Measured properties

- ZnTe (F-43m): electronic permittivity (experimental) 7.28